Computed values

Sr6Ge in No. 11 | r2SCAN (remark: the magnetic order is undecided) | largest atomic moment 0.09 μB | magnetisation 0.00 T | size of the spin polarisation at Fermi level 8 %
Rh2Y3Sb3 in No. 139 | r2SCAN | largest atomic moment 0.55 μB | magnetisation 0.00 T | size of the spin polarisation at Fermi level 0.00 % | lead of parallel spins over the best other order -9 meV per magnetic atom
Cr2Se3 in No. 167 | r²SCAN+rVV10 | largest atomic moment 2.93 μB | magnetisation 0.71 T | lead of parallel spins over the best other order 37.4 meV per magnetic atom; vs expt.: Cr2Se3 (R-3): ordered moment = 2.6 μB (for Cr, 6.5 K, quoted from the magnetic structure study of Adachi et al.)
ZnYbTlCl7 in No. 2 | r2SCAN (remark: the magnetic order is undecided) | largest atomic moment 0.85 μB | magnetisation 0.00 T | lead of parallel spins over the best other order -1 meV per magnetic atom
V15NiSi8O56 in No. 146 | r2SCAN (remark: the magnetic order is undecided) | largest atomic moment 2.03 μB | magnetisation 0.05 T | lead of parallel spins over the best other order 0.0 meV per magnetic atom
RuAg3Cl6 in No. 176 | r²SCAN+rVV10 | largest atomic moment 0.72 μB | magnetisation 0.05 T
MoFeO4 in No. 18 | r²SCAN+U | largest atomic moment 3.88 μB | magnetisation 0.00 T | size of the spin polarisation at Fermi level 0.00 % | lead of parallel spins over the best other order -95 meV per magnetic atom
Ti2Zn2O5 in No. 6 | r²SCAN+U | largest atomic moment 0.23 μB | magnetisation 0.01 T | size of the spin polarisation at Fermi level 23 % | lead of parallel spins over the best other order 32 meV per magnetic atom
V2In4Fe8BaO24 in No. 164 | r²SCAN+U | largest atomic moment 3.87 μB | magnetisation 0.00 T | lead of parallel spins over the best other order -179 meV per magnetic atom
Sc2WC2 in C2/m | r2SCAN (remark: the magnetic order is undecided) | largest atomic moment 0.10 μB | magnetisation 0.06 T | size of the spin polarisation at Fermi level 26 %
CrIr in Pmma | r2SCAN | largest atomic moment 2.39 μB | magnetisation 0.00 T | size of the spin polarisation at Fermi level 0.00 % | lead of parallel spins over the best other order -330.2 meV per magnetic atom
NbTi2NiN5 in No. 63 | r2SCAN | largest atomic moment 1.40 μB | magnetisation 0.00 T | lead of parallel spins over the best other order -53 meV per magnetic atom
IrFe in No. 221 | r2SCAN | largest atomic moment 3.35 μB | magnetisation 0.00 T | size of the spin polarisation at Fermi level 0.00 % | lead of parallel spins over the best other order -138 meV per magnetic atom
KLaTi2Bi2O2 in P4/nmm | r²SCAN+rVV10 | largest atomic moment 0.55 μB | magnetisation 0.00 T | size of the spin polarisation at Fermi level 0.00 % | lead of parallel spins over the best other order -32 meV per magnetic atom
InMnYO5 in No. 12 | r²SCAN+U (remark: the magnetic order is undecided) | largest atomic moment 2.64 μB | magnetisation 0.35 T | lead of parallel spins over the best other order 0.0 meV per magnetic atom